DFT results

cubic silver thioarsenate (Ag3AsS4) (P-43n, #218), hole carriers
functional: r2SCAN + spin-orbit coupling
remark: The undoped crystal's own electrons and holes change the coefficient by 10 μV/K or more up to 10¹⁸ per cm³ at 600 K and up to 10¹⁹ at 900 K, and the second set's often at heavier doping and lower temperature too. Those values, of which some even have their sign reversed, hang on the gap, and on giving electrons and holes the same relaxation time. r2SCAN usually makes a gap too narrow. HSE06 gives these bands a gap of 1.38 eV
Seebeck coefficient at 900 K and a carrier concentration of 1e+18 cm⁻³: -118 μV K⁻¹
Seebeck coefficient at 900 K and a carrier concentration of 1e+19 cm⁻³: 456 μV K⁻¹
Seebeck coefficient at 900 K and a carrier concentration of 1e+20 cm⁻³: 374 μV K⁻¹
Seebeck coefficient at 900 K and a carrier concentration of 1e+21 cm⁻³: 178 μV K⁻¹

L12 Ni3Pt, Sr at infinite dilution
functional: r2SCAN meta-GGA
remark: it replaces Ni; with a chemical potential of -0.05 eV for the replaced atom
solution enthalpy referenced to the pure solute element: 2.54 eV

Ba3Ni4Ge4 (Immm)
functional: r2SCAN meta-GGA
heat of formation: -0.38 eV/atom

glassy B0.53Mg0.27Zr0.2O1.465
functional: r2SCAN with HSE06's shift
remark: a learned potential made the glass
theoretical Tauc-plot optical bandgap: 5.730 eV
refractive index at a wavelength of 633 nm: 1.727

spinel magnesium indium sulfide
functional: r2SCAN meta-GGA
position of the strongest Raman peak: 354 cm^-1
percentage of the total Raman spectral area in the strongest line: 87
scattering efficiency of the strongest Raman line: 300 ×10⁻⁹ per cm per sr
total Raman scattering efficiency: 340 ×10⁻⁹ per cm per sr
average high-frequency dielectric constant ε∞: 5.61

rhombohedral Y4Ti3GeO14 (R-3m, #166), fluorine substituting for oxygen, 18h site at (0.14, 0.86, 0.69)
functional: HSE06 hybrid DFT
remark: further charges may be stable
(+/0) defect level above the top of the valence band: 3.74 eV
(+/0) defect level below the bottom of the conduction band: 0.75 eV

NaSr3Ti2V2N8 (P4mm), double counting: fixed, bands: r2scan, kelvin: 600
functional: r2SCAN+DMFT at 600 K with a fixed double counting
magnetic-ion contribution to the states at the poorer edge of the DMFT gap (0 if there is no gap or a wide band sets it): 0.00 %

Sc3IrSi3 (Pnma)
functional: r2SCAN meta-GGA
N(EF) with SOC: 0.49 per eV per atom
cohesive energy Ec including the spin-orbit interaction: 5.66 eV/atom

tetragonal HfTaNb (I4mm, #107)
functional: PET-OMat-S (machine-learned potential)
heat of formation: 0.05 eV/atom

monoclinic Mg2Cu2Zn (C2/c, #15)
functional: r2SCAN meta-GGA
R(450 nm): 73 %
R(550 nm): 79 %
R(633 nm): 80 %
R(650 nm): 81 %

orthorhombic Bi3Te (Pmmn, #59)
functional: r2SCAN+rVV10
ε1 at 633 nm: -33
imaginary part of the dielectric constant at a wavelength of 633 nm: 8.0

orthorhombic Sm2Pt3Ge5 (Ibam, #72)
functional: r2SCAN meta-GGA
avg. Im ε_inter for λ from 800 to 2500 nm: 34

Rh5Ga4Ge (P4/mmm)
functional: r2SCAN meta-GGA
bulk modulus B: 206 GPa

monoclinic CsKMnBr4 (P21/m, #11)
functional: r2SCAN+U+rVV10 shifted to the HSE06 gap
photon energy at which the direct absorption coefficient reaches 1 μm⁻¹: 4.93 eV
theoretical absorption onset relative to the band gap: 0.20 eV
photon energy at which the direct absorption coefficient reaches 10 μm⁻¹: 5.59 eV
linear absorption coefficient (direct transitions, 589 nm): 0.00 per μm
maximum theoretical PV efficiency for a 0.5-micrometer-thick absorber (direct absorption only): 0.0 %

rhombohedral Sn2Te3 (R-3m, #166), temperature: 300
functional: Boltzmann equation in PET-MAD, on a structure that the potential relaxed and DFT didn't
remark: without scattering by electrons; metallic, and in good metals electrons carry most of the heat; the lattice part leaves out scattering by electrons, so may be too high
average phonon thermal conductivity at 300 K from Boltzmann transport with an ML potential: 2.88 W m-1 K-1
lattice thermal conductivity along the most conductive direction at 300 K from the Boltzmann transport equation with a machine-learned potential: 3.99 W m-1 K-1
smallest principal value of the MLIP-based BTE lattice thermal conductivity tensor at 300 K: 0.65 W m-1 K-1
anisotropy factor κ_lat(max)/κ_lat(min) at T = 300 K from the BTE with MLIP force constants: 6.14
isotropic average of κl at 300 K in the absence of isotopic disorder (MLFF-based Boltzmann transport calculation): 2.92 W m-1 K-1
aa component of the lattice thermal conductivity tensor at 300 K (phonon Boltzmann equation, ML interatomic potential): 3.99 W m-1 K-1

tetragonal CsNiAs (P4/nmm, #129)
functional: r2SCAN+rVV10
ρ_calc: 4.57 g/cm^3
formation energy ΔEcp relative to the most competing phases: 50 meV atom⁻¹
cohesion energy: 3.33 eV/atom
density of states at the Fermi level: 0.60 per eV per atom

monoclinic Cu2ZnGeTe3S (Cm, #8)
functional: r2SCAN + spin-orbit coupling
remark: The undoped crystal's own electrons and holes change the coefficient by 10 μV/K or more up to 10¹⁹ per cm³ at 300 K, up to 10²⁰ at 600 K and up to 10²⁰ at 900 K, and the second set's often at heavier doping and lower temperature too. Those values, of which some even have their sign reversed, hang on the overlap, and on giving electrons and holes the same relaxation time. r2SCAN can close a real gap. HSE06 gives these bands a gap of 0.41 eV
S (undoped, third-best conducting axis, 300 K): -68 μV K⁻¹
S (undoped, third-best conducting axis, 600 K): -89 μV K⁻¹
S (undoped, third-best conducting axis, 900 K): 16 μV K⁻¹

trigonal CoPdSb2 (P-3m1, #164), (01-12) surface
functional: r2SCAN+rVV10
work function φ: 4.84 eV

hexagonal LiPtIn (P-6m2, #187)
functional: r2SCAN meta-GGA
heat of formation: -0.59 eV/atom

monoclinic Ba2LaSbO6 (C2/m, #12), with the lattice vectors of Ba2LaBiO6
functional: r2SCAN+D3(BJ)-ATM
lowest zone-center optical phonon frequency (negative if imaginary): 35.68 cm^-1
⟨ε∞⟩: 4.009
zero-frequency electronic refractive index (directional average): 2.002

trigonal SrCa2Se3 (P-3m1, #164), lanthanum substituting for strontium
functional: r2SCAN+rVV10 with HSE06 band edges
(+/0) defect level above the top of the valence band: 2.92 eV
(+/0) defect level below the bottom of the conduction band: 0.05 eV

tetragonal Sc5SiTe4 (I4/m, #87)
functional: r2SCAN meta-GGA
bulk modulus B: 64 GPa

Co2Al5 (P63/mmc)
functional: r2SCAN meta-GGA
average QTAIM charge of Co: -4.02 e
average QTAIM charge of Al: 1.61 e

cubic potassium telluride (K2Te) (Fm-3m, #225)
functional: GGA-PBE
mean atomic volume: 46.5 Å3/atom
experiment: volume = 45.15 Å³/atom (diffraction)

monoclinic sodium tetrachlorobismuthate (NaBiCl4) (P2/c, #13)
functional: G0W0 with spin-orbit coupling
theoretical energy band gap: 4.51 eV

tetragonal Ca2LaMg5 (I4/mmm, #139)
functional: r2SCAN meta-GGA
average QTAIM charge of Ca: 1.20 e
average QTAIM charge of La: 0.37 e
average QTAIM charge of Mg: -0.56 e

PuTiO5 (C2/m)
functional: r2SCAN+U
O 2p orbital occupancy per atom: 4.6
occupied O 2p band centre relative to the VBM: -2.53 eV

monoclinic Cu3(CO3)2(OH)2 (P21/c, #14), temp. 300 K
functional: r2SCAN meta-GGA
median group velocity of heat-carrying phonons: 2.3 km s⁻¹

Sr2TaWO6 (Fm-3m)
functional: r2SCAN+U
shortest Ta–O bond length: 1.97 Å
shortest W–O bond length: 2.08 Å
shortest Sr–O bond length: 2.86 Å

tetragonal FePd5Au2 (I4/mmm, #139)
functional: r2SCAN + spin-orbit coupling
MCA constant: -0.78 MJ/m³
E_MCA: -0.60 meV per magnetic atom
spin magnetisation: 0.41 T

monoclinic SbBr (P21/m, #11)
functional: r2SCAN+rVV10
mean atomic volume: 33.1 Å3/atom

rhombohedral Bi2AsTe (R-3m, #166), (10-14) surface, outermost layer Bi, subsurface AsTe
functional: r2SCAN+rVV10
work function φ: 4.16 eV